ordered Ba0.5Ca0.5LaOF3 (P4mm, no. 99); r2SCAN, quasi-harmonic to first order, at constant pressure, with the electrons' part, if any; r2SCAN isobaric heat capacity at room temperature: 138.0 J/(mol K)
ZnBeGe2N4 (I-4, no. 82); DFT (r2SCAN); constant-volume heat capacity at 50 K: 10.4 J/(mol K); constant-volume heat capacity at 100 K: 40.0 J/(mol K); constant-volume heat capacity at 200 K: 91.2 J/(mol K); constant-volume heat capacity at 298 K: 129.6 J/(mol K); constant-volume heat capacity at 600 K: 176.0 J/(mol K); constant-volume heat capacity at 1000 K: 190.4 J/(mol K)
δ-CsPbI3 (Pnma, no. 62); r2SCAN+rVV10; vib. entropy (50 K): 83.0 J/(mol K); vib. entropy (100 K): 157.5 J/(mol K); vib. entropy (200 K): 241.0 J/(mol K); vib. entropy (298 K): 290.0 J/(mol K); vib. entropy (600 K): 377.0 J/(mol K); vib. entropy (1000 K): 440.5 J/(mol K); vs experiment: standard entropy 300 J/(mol K) (at 298 K, by relaxation calorimetry)
LaPd2As2 (I4/mmm); DFT (r2SCAN); constant-volume heat capacity at 50 K: 59.5 J/(mol K); constant-volume heat capacity at 100 K: 97.0 J/(mol K); constant-volume heat capacity at 200 K: 116.5 J/(mol K); constant-volume heat capacity at 298 K: 121.0 J/(mol K); constant-volume heat capacity at 600 K: 123.5 J/(mol K); constant-volume heat capacity at 1000 K: 124.5 J/(mol K)
Ti2V11 (R-3m, no. 166); DFT (r2SCAN); energy above the convex hull: 107 meV per atom; E_coh per atom: 4.57 eV per atom; DOS at the Fermi level: 1.33 per eV per atom; Sommerfeld parameter γ from the bare DOS at EF: 40.8 mJ/(mol K²); crystal density: 5.84 g/cm³
monoclinic wolframite ScNbO4; r2SCAN, harmonic; r2SCAN ratio of the top to the bottom of the first phonon gap (1 if gapless): 1; r2SCAN zero-point vibrational energy: 70.6 meV per atom; r²SCAN-calculated S_vib at 298 K: 103.2 J/(mol K)
Pd3C (P6322, no. 182); PBEsol+DMFT; electronic specific heat coefficient: 3.568 mJ/(mol K²)
Pt12ZnIn3 (P4/mmm); DFT (r2SCAN); energy above the convex hull: 4 meV per atom; E_coh per atom: 5.21 eV per atom; DOS at the Fermi level: 0.82 per eV per atom; Sommerfeld parameter γ from the bare DOS at EF: 30.7 mJ/(mol K²); crystal density: 18.04 g/cm³; spin-orbit-corrected formation energy per atom: -0.378 eV per atom
Zr2Ir3Si4 (Cmce, no. 64); DFT (r2SCAN); energy above the convex hull: 14 meV per atom; E_coh per atom: 6.70 eV per atom; DOS at the Fermi level: 0.28 per eV per atom; Sommerfeld parameter γ from the bare DOS at EF: 6.03 mJ/(mol K²); crystal density: 10.6 g/cm³; spin-orbit-corrected formation energy per atom: -0.974 eV per atom
Cu3Ge (Pm-3m, no. 221); DFT (r2SCAN); energy above the convex hull: 34 meV per atom; E_coh per atom: 3.86 eV per atom; DOS at the Fermi level: 0.30 per eV per atom; Sommerfeld parameter γ from the bare DOS at EF: 2.80 mJ/(mol K²); crystal density: 8.82 g/cm³
CaNiGa (P4/nmm, no. 129); DFT (r2SCAN); energy above the convex hull: 26 meV per atom; E_coh per atom: 3.64 eV per atom; DOS at the Fermi level: 0.72 per eV per atom; Sommerfeld parameter γ from the bare DOS at EF: 5.10 mJ/(mol K²); crystal density: 4.70 g/cm³
Tl4SiS4 (Cc, no. 9); r2SCAN+rVV10; vib. entropy (50 K): 108.9 J/(mol K); vib. entropy (100 K): 202.5 J/(mol K); vib. entropy (200 K): 324.9 J/(mol K); vib. entropy (298 K): 405.0 J/(mol K); vib. entropy (600 K): 555.3 J/(mol K); vib. entropy (1000 K): 668.7 J/(mol K)
Rh3Te2 (Cmcm, no. 63); DFT (r2SCAN); vib. entropy (50 K): 23.0 J/(mol K); vib. entropy (100 K): 72.0 J/(mol K); vib. entropy (200 K): 145.0 J/(mol K); vib. entropy (298 K): 192.0 J/(mol K); vib. entropy (600 K): 277.5 J/(mol K); vib. entropy (1000 K): 341.0 J/(mol K)
TiIrRhIn (I-4m2, no. 119); PBEsol+DMFT; electronic specific heat coefficient: 3.056 mJ/(mol K²)
MgNb2O6 (Pbcn, no. 60); harmonic phonons in HSE06 (as a correction to r2SCAN's); HSE06 vibrational entropy S_vib at 298 K: 150.3 J/(mol K); harmonic vibrational specific heat Cv at T = 298 K calculated with HSE06: 164.7 J/(mol K); upper edge divided by lower edge of the lowest-frequency gap in the HSE06 phonon spectrum (set to 1 without a gap): 1; highest zone-centre mode wavenumber from HSE06 neglecting LO/TO splitting: 930 cm^-1; largest imaginary phonon frequency (HSE06, given as negative, 0 if none): 0 cm^-1; lowest ω_opt(Γ) from HSE06 (< 0 if imaginary): 74 cm^-1; vs experiment: MgNb2O6 (Pbcn): highest zone-centre phonon 906.8 cm⁻¹ (powder, doped, Raman)
Zr5In2Si2 (Cmce); DFT (r2SCAN); energy above the convex hull: 65 meV per atom; E_coh per atom: 5.38 eV per atom; DOS at the Fermi level: 0.54 per eV per atom; Sommerfeld parameter γ from the bare DOS at EF: 11.52 mJ/(mol K²); crystal density: 6.56 g/cm³